Simulation summary

- Nb4W5 (I4/mmm): DFT-r2SCAN shear modulus 92 GPa, Young's modulus 247 GPa
- Y4ScP5 (I4/m): DFT-r2SCAN shear modulus 64.1 GPa, Young's modulus 156 GPa, Poisson ratio 0.22, density 4.16 g/cm³, hydrostatic bulk modulus 91.4 GPa, universal anisotropy index 0.35
- Ca2PdC6 (R-3m): DFT-r2SCAN shear modulus 71 GPa, Young's modulus 175 GPa
- Mg14CoFeO16 (P4/mmm): r²SCAN+U shear modulus 122 GPa, Young's modulus 296 GPa, Poisson ratio 0.21, density 3.93 g/cm³, hydrostatic bulk modulus 169 GPa, universal anisotropy index 0.12
- Y4FeGe8 (Pmm2): DFT-r2SCAN shear modulus 48.5 GPa, Young's modulus 121 GPa, Poisson ratio 0.25, density 6.18 g/cm³, hydrostatic bulk modulus 78.4 GPa, universal anisotropy index 0.60
- nickel dioxide (P63mc): r²SCAN+U+rVV10 shear modulus 53.8 GPa, Young's modulus 134 GPa, Poisson ratio 0.24, density 5.21 g/cm³, hydrostatic bulk modulus 46.3 GPa, universal anisotropy index 13
- ThScZrP2ON (R3m): DFT-r2SCAN shear modulus 73 GPa, Young's modulus 185 GPa
- TiCuZnIn (Pmmm): DFT-r2SCAN shear modulus 50.0 GPa, Young's modulus 130 GPa, Poisson ratio 0.30, density 7.57 g/cm³, hydrostatic bulk modulus 109 GPa, universal anisotropy index 1.4
- Sc10TaNb9O40 (C2): DFT-r2SCAN shear modulus 94 GPa, Young's modulus 244 GPa
- ScTe2 (Immm): r²SCAN+rVV10 shear modulus 28.5 GPa, Young's modulus 72.9 GPa, Poisson ratio 0.28, density 6.15 g/cm³, hydrostatic bulk modulus 54.8 GPa, universal anisotropy index 2.1
- LiSrS (P4/nmm): DFT-r2SCAN shear modulus 19 GPa, Young's modulus 48 GPa
- sodium trithiophosphate (Cmc21): DFT-r2SCAN shear modulus 14.7 GPa, Young's modulus 37.8 GPa, Poisson ratio 0.29, density 2.17 g/cm³, hydrostatic bulk modulus 29.9 GPa, universal anisotropy index 0.50
- Sc3Ti4 (P63/m): DFT-r2SCAN shear modulus 36.0 GPa, Young's modulus 93.0 GPa, Poisson ratio 0.29, density 3.82 g/cm³, hydrostatic bulk modulus 74.9 GPa, universal anisotropy index 0.10
- La3Nb2N6 (I4/mmm): DFT-r2SCAN shear modulus 83 GPa, Young's modulus 213 GPa
- double perovskite Ba2NiMoO6: r²SCAN+U+rVV10 shear modulus 80 GPa, Young's modulus 205 GPa
- Si2BAs (I-42d): DFT-r2SCAN shear modulus 95.5 GPa, Young's modulus 224 GPa, Poisson ratio 0.17, density 3.63 g/cm³, hydrostatic bulk modulus 113 GPa, universal anisotropy index 0.24
- SrSi2 (P-3m1): DFT-r2SCAN shear modulus 39.8 GPa, Young's modulus 97.9 GPa, Poisson ratio 0.23, density 3.39 g/cm³, hydrostatic bulk modulus 57.4 GPa, universal anisotropy index 1.5; vs experiment: SrSi2 (SrSi2 type, P4332): bulk modulus = 50.3 GPa; SrSi2 (phase not stated): density = 3.35 g/cm³ (cubic)
- Y3Ru (Pnma): DFT-r2SCAN shear modulus 28 GPa, Young's modulus 73 GPa
- ZrRuRhAl (F-43m): DFT-r2SCAN shear modulus 106 GPa, Young's modulus 272 GPa, Poisson ratio 0.28, density 8.69 g/cm³, hydrostatic bulk modulus 205 GPa, universal anisotropy index 0.05
- BaRh12B6 (R-3m): DFT-r2SCAN shear modulus 87.3 GPa, Young's modulus 231 GPa, Poisson ratio 0.32, density 9.80 g/cm³, hydrostatic bulk modulus 215 GPa, universal anisotropy index 0.33
- MnFe6In3GaTiO18 (Pnn2): r²SCAN+U shear modulus 70 GPa, Young's modulus 187 GPa
- Y5GaS5 (C2/m): DFT-r2SCAN shear modulus 45.1 GPa, Young's modulus 111 GPa, Poisson ratio 0.23, density 4.21 g/cm³, hydrostatic bulk modulus 67.4 GPa, universal anisotropy index 0.56
- Sr6Pt2N (P21/c): DFT-r2SCAN shear modulus 15.5 GPa, Young's modulus 40.2 GPa, Poisson ratio 0.29, density 5.46 g/cm³, hydrostatic bulk modulus 31.7 GPa, universal anisotropy index 0.52
- Y3Mg3RhCu2 (P-62m): DFT-r2SCAN shear modulus 18.6 GPa, Young's modulus 51.2 GPa, Poisson ratio 0.37, density 4.95 g/cm³, hydrostatic bulk modulus 68.0 GPa, universal anisotropy index 0.37
- La4CN (P2/m): r²SCAN+rVV10 shear modulus 13.4 GPa, Young's modulus 36.3 GPa, Poisson ratio 0.35, density 6.08 g/cm³, hydrostatic bulk modulus 39.6 GPa, universal anisotropy index 10
- CuAu-ordered copper indium telluride (P-4m2): r²SCAN+rVV10 shear modulus 21.4 GPa, Young's modulus 56.5 GPa, Poisson ratio 0.32, density 6.03 g/cm³, hydrostatic bulk modulus 52.4 GPa, universal anisotropy index 0.81; vs experiment: CuInTe2 (chalcopyrite, I-42d): Young's modulus = 64 GPa (ultrasound), density = 6.1 g/cm³, bulk modulus = 36 GPa; CuInTe2 (I-42d): Poisson's ratio = 0.313
- calcium copper titanate (Im-3): r²SCAN+U shear modulus 124 GPa, Young's modulus 314 GPa; vs experiment: Young's modulus = 256 GPa (powder, instrumented indentation)
- Be2GeSiAs4 (C2): r²SCAN+rVV10 shear modulus 61 GPa, Young's modulus 147 GPa
- CaIr2P (I41/amd): DFT-r2SCAN shear modulus 80.8 GPa, Young's modulus 210 GPa, Poisson ratio 0.30, density 10.9 g/cm³, hydrostatic bulk modulus 173 GPa, universal anisotropy index 0.32
- PZT 75/25 (Pm): DFT-r2SCAN shear modulus 52.3 GPa, Young's modulus 138 GPa, Poisson ratio 0.32, density 7.84 g/cm³, hydrostatic bulk modulus 123 GPa, universal anisotropy index 0.87
- Th(NO3)2(OH)2·2H2O (C2/c): r²SCAN+rVV10 shear modulus 20.1 GPa, Young's modulus 52.1 GPa, Poisson ratio 0.30, density 3.97 g/cm³, hydrostatic bulk modulus 38.4 GPa, universal anisotropy index 0.96
- ZrTiSe4 (P2/m): r²SCAN+rVV10 shear modulus 25.1 GPa, Young's modulus 61.2 GPa, Poisson ratio 0.22, density 5.28 g/cm³, hydrostatic bulk modulus 30.5 GPa, universal anisotropy index 2.9